Computed values

At the r2SCAN meta-GGA level, SrMg9Ga2 (I41/amd) shows a real part ε_1 of the complex permittivity for 633 nm light of -22 and an imaginary permittivity ε″ at 633 nm of 23.
At the r2SCAN meta-GGA level, K2Na2IO6 (C2/m) shows a computed E_g (direct) of 0.20 eV and a computed energy gap including spin-orbit interaction of 0.14 eV.
At the r2SCAN+U level, BaMnNbO5 (P-1) shows an atomic volume of 12.7 Å^3/atom.
According to r2SCAN meta-GGA, NaNpOsO6 (P-31c) has an energy above the convex hull of 66 meV/atom, a cohesive energy of the solid of 5.49 eV atom⁻¹, a calculated density of 7.31 g/cm³ and a SOC-corrected formation energy of -2.122 eV atom⁻¹.
According to r2SCAN meta-GGA, delafossite CuAlO2 (R-3m) has an electronic part of the relative permittivity (ε_el) of 5.25, an ε_ion of 3.80, an index of refraction of 2.29, a birefringence δ of 0.358, a sub-gap reflectivity R of 0.154 and an electronic polarizability volume of 5.54 Å³ per formula unit. Experimentally, it has an electronic permittivity of 5.1 (single crystal, in the basal plane, fit to refractive-index dispersion from interference fringes).
According to r2SCAN meta-GGA, ScZrTi (P-3m1) has a number of interstitial electrons per formula unit of 0.32.
At the r2SCAN+U level, Cu3V2O8 (P21/c) shows a maximum altermagnetic spin splitting of 0.19 eV, an average altermagnetic spin splitting of 0.031 eV and a stabilization energy of the best altermagnetic state over the best non-altermagnetic state of 0.2 meV per magnetic atom.
At the r2SCAN with HSE06 band edges level, a nitrogen-on-silicon antisite defect (NSi) in Ca5Si2N6 (C2/m) (Wyckoff site 4i, x = 0.35, y = 0, z = 0.93) (remark: further charges may be stable) shows a zero-phonon energy for hole capture at a centre of charge 0 of 1.88 eV, a lattice relaxation energy for hole capture by the 0 charge state of 0.97 eV, a ⟨ħω⟩ (h⁺ capture, initial q = 0) of 82 meV, a lower limit on the Huang–Rhys factor for hole capture by a center of charge 0 of 11.8, a classical barrier height E_b for nonradiative h⁺ capture at q = 0 of 0.21 eV and a PL peak position for radiative hole capture by the 0 charge state of 0.91 eV.
At the RPBE level, the (0001) surface of Ni2BiTe (P-6m2) (spin-restricted) shows a surface energy γ of 0.20 J/m2.
According to r2SCAN meta-GGA, the (001) surface of HoBi2O4Cl (P4/mmm) (outermost layer half a plane of Cl, subsurface Bi) (remark: 4f levels left out) has an isotropic part of the surface stress tensor (positive for tension) of 0.1 N/m.
At the r2SCAN meta-GGA level, CuScSnSe3 (P21/m) shows a zz component of the Cu electric-field-gradient tensor in its principal axis system of 1.53 ×10²¹ V/m², a η_Q(Cu) of 0.29, a magnitude of the Cu quadrupole coupling constant of 8.16 MHz, a highest nuclear quadrupole resonance frequency of copper of 4.14 MHz, a zz component of the Sc electric-field-gradient tensor in its principal axis system of -1.14 ×10²¹ V/m² and a η_Q(Sc) of 0.35.
At the PET-OMat-S (machine-learned potential) level, CdAl2Te2Se2 (C2) shows a bulk modulus K of 29 GPa.